When F7Rb3Si (P4/mbm) is measured, the volume is 16.77 Å³/atom (diffraction). With PBE0, we obtain for tetragonal F7Rb3Si (P4/mbm, #127) a volume of 17.1 Å3/atom.